DFT results

| compound | symmetry | case | theory | remark | result | measured |
|---|---|---|---|---|---|---|
| V4O9 | No. 62 | +1% [010] uniaxial strain | r2SCAN | - | volume per atom 12 Å³ per atom | unstrained V4O9 (Pnma): volume 11.76 Å³/atom (diffraction) |
| C6H10Cl4CuN8 | No. 14 | - | r2SCAN+rVV10 | - | saturation magnetic polarisation Js 0.036 T | - |
| BaAsS3 | Pna21 | - | r2SCAN+rVV10 | - | heat of formation -1.1 eV/atom | - |
| RbNa2TaO4 | No. 121 | - | r2SCAN | - | EFG tensor eigenvalue Vzz for Rb -0.46 ×10²¹ V/m²; (Vxx − Vyy)/Vzz at the Rb site 0.00; absolute value of the nuclear quadrupole coupling constant of rubidium 1.48 MHz; highest nuclear quadrupole resonance frequency of rubidium 0.742 MHz; EFG tensor eigenvalue Vzz for Na 1.96 ×10²¹ V/m²; (Vxx − Vyy)/Vzz at the Na site 0.00 | - |
| BaCuInP2 | No. 12 | - | r2SCAN | elastically unstable | stiffness coefficient c44 -1.5 GPa; stiffness coefficient c55 24.2 GPa; stiffness coefficient c66 26.7 GPa; stiffness coefficient c15 4.7 GPa; stiffness coefficient c25 1.3 GPa; stiffness coefficient c35 -5.6 GPa | - |
| Ga0.0625In0.9375As/In0.8125Al0.1875As0.6875Sb0.3125 heterojunction, pseudomorphic on In0.75Al0.25As(001) | - | - | HSE06 with spin–orbit coupling | - | band offset CBM(In0.8125Al0.1875As0.6875Sb0.3125) − CBM(In0.9375Ga0.0625As) 0.374 eV; band offset VBM(In0.9375Ga0.0625As) − VBM(In0.8125Al0.1875As0.6875Sb0.3125) -0.268 eV; calculated band gap Eg of Ga0.0625In0.9375As 0.333 eV; calculated band gap Eg of In0.8125Al0.1875As0.6875Sb0.3125 0.439 eV | - |
| Cs2OsOCl5 | No. 107 | - | r2SCAN+rVV10 | - | unsigned on-site spin magnetic moment (Os, w/ SOC) 0.85 Bohr magnetons; unsigned on-site spin magnetic moment (O, w/ SOC) 0.54 Bohr magnetons | - |
| Ta5Pb | No. 65 | - | PET-MAD-S 1.6 (machine-learned potential) | - | compression modulus 161 GPa | - |